DFT results

Compound  Symmetry  Case  Functional  V/N [A^3/atom]  measured
Na3Hg6Sn4F23  P1  -  r²SCAN  16.8  -
GaPd₂Li₅  P4̄m2, tetragonal  -  PBEsol  14.0  -
RbCd4As3  R-3m  -  r²SCAN  27.3  volume 26.70 Å³/atom (200 K, diffraction)
TaTiAlO₆  P312, trigonal  -  r²SCAN  10.0  -
body-centered cubic Ta  -  -  MACE-MPA-0 (machine-learned potential)  18.3  volume 18.01 Å³/atom (diffraction)
WAlO₄  C2/m, monoclinic  -  r²SCAN+rVV10  9.8  volume 9.78 Å³/atom (diffraction)
UGaBa₂O₆  Fm3̄m, cubic  -  r²SCAN+U  14.4  -
ordered In₀.₅Ga₀.₅Te  P6₃mc, hexagonal  -  HSE06+D3  31.2  -
Cu₂Sr₁₁S₇  R3m, rhombohedral  -  r²SCAN  31.2  -
K2MgSnSe4  I-42m  -  HSEsol  27.3  -
LiRa2(BO3)F2  P-421m  -  r²SCAN  15.1  -
NbCsTe₃  C222₁, orthorhombic  spin-restricted  r²SCAN+rVV10  35.5  -